First-principles data

| Formula | Space group | experiment | Functional | Result |
|---|---|---|---|---|
| CdTcO₄Cl | C2/m | - | DFT (r2SCAN) | band gap E_g neglecting spin-orbit coupling (r2SCAN) 2.66 eV |
| C5H8S2 | P21/c | - | r²SCAN+D4 | G-modulus 7 GPa; elastic modulus 17 GPa |
| Ba4SiGe7 | R3 | - | PET-OMAD-S (machine-learned potential) | Voigt–Reuss–Hill shear modulus 30.25 GPa; Young's modulus (Voigt–Reuss–Hill average) 74.40 GPa; max. Γ phonon freq. (computed cell) 308.8 cm^-1; mixing enthalpy with respect to P4332 BaSi₂ and P4332 BaGe₂ 1.515 meV atom⁻¹; isotropic Poisson ratio (VRH) 0.230; speed of sound (longitudinal, polycrystalline) 3.925 km s⁻¹ |
| NaBaP₃O₉ | P2₁2₁2₁ | a = 5.785, b = 11.055, c = 12.278 Å (diffraction, on the paper's own axes) | DFT (PBEsol) | a 5.797 Å; lattice constant c 12.317 Å |
| Ra₂Pd₂Au | Cmmm | - | DFT (r2SCAN) | ΔE_f -0.56 eV atom⁻¹ |
| Al₂Te₅ | I4/m | - | PBE0-1/3 | calculated lowest direct band-gap energy E_dir 3.143 eV |
| Rb2AlU3O12 | R-3m | - | DFT (r2SCAN) | mean atomic volume 17.1 Å³/atom |
| Sr₆YRh(BO₃)₆ | R-3 | - | DFT (r2SCAN) | mass-specific isochoric heat capacity at 298 K 0.504 J/(g K) |